Calculated properties

With r2SCAN+rVV10, we obtain for amorphous Hf18.4Si11.2Al4.4O65.9 (remark: a learned potential made the glass; this method failed its lab check; its conductivities tend to be low) a Allen-Feldman thermal conductivity (600 K) of 0.757 W/(m K). Calculations on La4SeS3 (Pm-3m, No. 221) with r2SCAN+rVV10 yield a reflectance (450 nm) of 25 %, a reflectance (550 nm) of 22 %, a reflectance (633 nm) of 59 % and a reflectance (650 nm) of 64 %. Calculations on C6H18Br2N2Pd (C2/m, No. 12) with HSE06 yield a calculated smallest direct gap of 3.523 eV. With r²SCAN, we obtain for NiCuSb2 (P-3m1) a volume of 18.3 Å³/atom. In experiments on NiCuSb2 (P-3m1), the volume is 18.26 Å³/atom (diffraction).